Computed values

CrNi4 (space group I4/m) by DFT-LDA → density of states within about 0.4 eV of the Fermi level 1.348 states/eV per atom
tetragonal Cr-Rh-Pd compound CrRhPd6 (space group P4/mmm) by r²SCAN (remark: not the ground state; doubtful) → magnetic moment 0.15 μB/atom
orthorhombic Ca-Cu-Sn compound CaCuSn (space group Imm2), neutral Sn vacancy defect, tin-rich environment, lattice site 4d at (x, y, z) = (0, 0.1, 0.71) by r²SCAN → unrelaxed formation energy 2.52 eV
orthorhombic VEu2SbO7 (space group Ima2), Mössbauer hyperfine parameters of 151Eu by r²SCAN → mean isomer shift against EuF3 -4.1 mm/s
monoclinic ordered InP0.5Sb0.5 (space group Cm) by PET-OMat-S (machine-learned potential) (remark: without LO-TO splitting) → highest zone-center phonon 291 cm-1
tetragonal Ca-Al compound Ca8Al (space group I4/mmm) by r²SCAN → bulk modulus 21 GPa
tetragonal cesium silver chloride Cs5AgCl4 (space group I4/mmm), uniaxially strained by -0.8% along [001] by r2SCAN+SOC → volume 44.5 Å³/atom
monoclinic Zn3MgS2Te2 (space group Pm) by HSE → computed smallest direct gap 1.668 eV
tetragonal scandium indium aluminum nitride Sc4In2AlN7 (space group I4mm) by r²SCAN → computed band gap 0.52 eV
gallium monoarsenide by rVV10 → volume 24.2 Å³/atom [lab value: volume = 22.59 Å³/atom (diffraction)]
tetragonal Ce-Pt-Pb compound Ce2Pt2Pb (space group P4/mbm) by r²SCAN → plasma frequency 2.70 eV, rms Fermi velocity 2.85 ×10⁵ m/s, resistivity times mean free path 21.9 ×10⁻¹⁶ Ω m², lowest plasma frequency 2.56 eV, highest plasma frequency 2.94 eV, resistivity times mean free path along best axis 18.5 ×10⁻¹⁶ Ω m²
Ca2Au3Al4Ge (space group P-4m2) by r²SCAN → electrons per atom (filled shells, Ge 4p) 3.1, band centre from the Fermi level (filled shells, Ge 4p) -3.65 eV
rhombohedral potassium calcium plutonium oxide KCa2PuO6 (space group R3) by r²SCAN → effective density of valence states at 300 K 4.6e+20 per cm³, distance to the next valence band of its spin 0.12 eV, distance to the valence top of the other spin 0.02 eV
trigonal RhSi2O13P3 (space group P321) by HSE → electronic permittivity 2.62, refractive index 1.62, birefringence 0.032, reflectance below the gap 0.056, electronic polarisability 20.9 Å³ per formula unit
monoclinic sodium actinium platinum oxide NaAc2PtO6 (space group P21/c) by r²SCAN → volume 14.0 Å³/atom
rhombohedral lanthanum gallium selenide La2GaSe (space group R-3m) by GGA-PBEsol (remark: without LO-TO splitting) → highest zone-center phonon 171 cm-1